DFT results

According to r2SCANh, rhombohedral Bi (space group R-3m) has an orientation-averaged shear modulus G of 14.5 GPa, a polycrystalline elastic modulus E of 37.3 GPa, a ν (polycrystalline) of 0.287, a C$_{11}$ of 74.3 GPa, a C$_{12}$ of 25.5 GPa and a C$_{13}$ of 20.2 GPa. In the lab, Bi (R-3m) shows a shear modulus of 12 GPa, a Young's modulus of 33 GPa (rhomboedrisch), a Poisson's ratio of 0.33 (isotropic), a C11 of 69.3 GPa (4.2 K, ultrasonic pulse echo), a C12 of 24.9 GPa (single crystal, 295 K) and a C13 of 24.5 GPa (301 K). At the BLYP level, spinel Cr$_2$CdSe$_4$ (space group Fd-3m, No. 227) shows an orientation-averaged shear modulus G of 25.6 GPa, a polycrystalline elastic modulus E of 66.9 GPa, a ν (polycrystalline) of 0.305, a C$_{11}$ of 81.1 GPa, a C$_{12}$ of 45.4 GPa and a C$_{13}$ of 45.4 GPa. According to BLYP, rock-salt CrN (space group Fm-3m, No. 225) has an orientation-averaged shear modulus G of 144 GPa, a polycrystalline elastic modulus E of 358 GPa and a ν (polycrystalline) of 0.239. Experimentally, it has a Young's modulus of 400 GPa (298 K). Experimentally, CrN (Fm-3m) has a Poisson's ratio of 0.22 (film). At the vdW-DF2 level, CsSCN (space group Pnma, No. 62) shows an orientation-averaged shear modulus G of 5.17 GPa, a polycrystalline elastic modulus E of 13.9 GPa, a ν (polycrystalline) of 0.346, a C$_{11}$ of 21.7 GPa, a C$_{12}$ of 8.1 GPa and a C$_{13}$ of 16.3 GPa. At the LAK level, andradite garnet Fe$_2$Ca$_3$Si$_3$O$_{12}$ shows an orientation-averaged shear modulus G of 86.1 GPa, a polycrystalline elastic modulus E of 217 GPa, a ν (polycrystalline) of 0.260, a C$_{11}$ of 278 GPa, a C$_{12}$ of 87.4 GPa and a C$_{13}$ of 87.4 GPa. When it is measured, the shear modulus is 90 GPa (andradite, garnet, single crystal, 298 K, 96 mol% andradite), the C11 is 289 GPa (andradite, garnet, single crystal, 298 K, 96 mol% andradite) and the C12 is 92 GPa (andradite, garnet, single crystal, 298 K, 96 mol% andradite). According to r2SCAN+rVV10, W (space group Im-3m) has an orientation-averaged shear modulus G of 166 GPa, a polycrystalline elastic modulus E of 427 GPa, a ν (polycrystalline) of 0.283, a C$_{11}$ of 568 GPa, a C$_{12}$ of 208 GPa and a C$_{13}$ of 208 GPa. Experimentally, it has a shear modulus of 150 GPa (soft), a Young's modulus of 411 GPa (bcc), a Poisson's ratio of 0.28 (bcc), a C11 of 523 GPa (single crystal, 293 K) and a C12 of 204.53 GPa (bcc, single crystal, 300 K). At the r²SCAN level, helvite (Mn$_4$Be$_3$Si$_3$O$_{12}$S) shows an orientation-averaged shear modulus G of 46.3 GPa, a polycrystalline elastic modulus E of 123 GPa, a ν (polycrystalline) of 0.329, a C$_{11}$ of 169 GPa, a C$_{12}$ of 95.7 GPa and a C$_{13}$ of 95.7 GPa. At the vdW-DF3-opt2 level, titanite (TiCaSiO$_5$) (space group C2/c, No. 15) shows an orientation-averaged shear modulus G of 68.4 GPa, a polycrystalline elastic modulus E of 175 GPa, a ν (polycrystalline) of 0.276, a C$_{11}$ of 202 GPa, a C$_{12}$ of 77.3 GPa and a C$_{13}$ of 62.1 GPa. At the HSEsol level, BaSO$_4$ (space group Pnma, No. 62) shows an orientation-averaged shear modulus G of 17.5 GPa, a polycrystalline elastic modulus E of 47.8 GPa, a ν (polycrystalline) of 0.366, a C$_{11}$ of 100 GPa, a C$_{12}$ of 51.5 GPa and a C$_{13}$ of 37.3 GPa. Measurements on it find a shear modulus of 22.8 GPa (barite, 298 K, Voigt-Reuss-Hill average), a Young's modulus of 57.8 GPa (barite, polycrystal, natural massive barite) and a Poisson's ratio of 0.32 (barite). At the r2SCAN+D3 level, sillenite TiBi$_{12}$O$_{20}$ shows an orientation-averaged shear modulus G of 35.1 GPa, a polycrystalline elastic modulus E of 89.3 GPa, a ν (polycrystalline) of 0.273, a C$_{11}$ of 136 GPa, a C$_{12}$ of 30.5 GPa and a C$_{13}$ of 30.5 GPa. When it is measured, the C11 is 112 GPa (295 K, piezoelectric resonance) and the C12 is 28 GPa (295 K). At the vdW-DF2 level, α-W$_2$ZrO$_8$ shows an orientation-averaged shear modulus G of 29.3 GPa, a polycrystalline elastic modulus E of 78.8 GPa, a ν (polycrystalline) of 0.346, a C$_{11}$ of 133 GPa, a C$_{12}$ of 61.3 GPa and a C$_{13}$ of 61.3 GPa. In the lab, it shows a C11 of 128.4 GPa (alpha, cubic, 300 K, resonant ultrasound) and a C12 of 75.5 GPa (0 K, resonant ultrasound). At the PBE0 level, O'3-NaNiO2 (space group C2/m) shows an orientation-averaged shear modulus G of 83.9 GPa, a polycrystalline elastic modulus E of 207 GPa, a ν (polycrystalline) of 0.231, a C$_{11}$ of 214 GPa, a C$_{12}$ of 72.7 GPa and a C$_{13}$ of 54.7 GPa. At the B3LYP level, zinc-blende InP (space group F-43m) shows an orientation-averaged shear modulus G of 35.3 GPa, a polycrystalline elastic modulus E of 88.6 GPa, a ν (polycrystalline) of 0.255, a C$_{11}$ of 91.8 GPa, a C$_{12}$ of 44.4 GPa and a C$_{13}$ of 44.4 GPa. In the lab, it shows a shear modulus of 34.3 GPa (isotropic average of measured elastic constants), a Young's modulus of 92 GPa (zincblende, single crystal, 300 K, any direction within (111) plane, derived from measured elastic constants, ultrasound velocity), a Poisson's ratio of 0.369 (zincblende, single crystal, 300 K, stress and transverse strain within {111} plane, from measured elastic constants, ultrasonic wave velocities), a C11 of 101.1 GPa (298 K) and a C12 of 57.3 GPa (zinc-blende, single crystal, 298 K, average of three measurements, ultrasound velocity). According to vdW-DF3-opt2, B1 SrSe has an orientation-averaged shear modulus G of 29.6 GPa, a polycrystalline elastic modulus E of 73.0 GPa, a ν (polycrystalline) of 0.231, a C$_{11}$ of 109 GPa, a C$_{12}$ of 13.5 GPa and a C$_{13}$ of 13.5 GPa. At the PBE level, yttrium iron oxide (Y$_3$Fe$_5$O$_{12}$) (space group Ia-3d, No. 230) shows an orientation-averaged shear modulus G of 65.5 GPa, a polycrystalline elastic modulus E of 171 GPa, a ν (polycrystalline) of 0.304, a C$_{11}$ of 232 GPa, a C$_{12}$ of 103 GPa and a C$_{13}$ of 103 GPa. Measurements on it find a shear modulus of 77.4 GPa (garnet, 298 K, Hill average of single-crystal stiffnesses), a Young's modulus of 200 GPa (garnet), a Poisson's ratio of 0.295 (garnet, 298 K, Hill average of single-crystal stiffnesses), a C11 of 269 GPa (garnet, single crystal, 298 K) and a C12 of 107.7 GPa (single crystal). At the r2SCAN0 level, rhombohedral AlLaO$_3$ shows an orientation-averaged shear modulus G of 118 GPa, a polycrystalline elastic modulus E of 300 GPa, a ν (polycrystalline) of 0.265, a C$_{11}$ of 375 GPa, a C$_{12}$ of 145 GPa and a C$_{13}$ of 111 GPa. Experiment gives it a C11 of 337 GPa (Brillouin scattering and ultrasound), a C12 of 151 GPa (Brillouin scattering and ultrasound) and a C13 of 93 GPa (Brillouin scattering and ultrasound).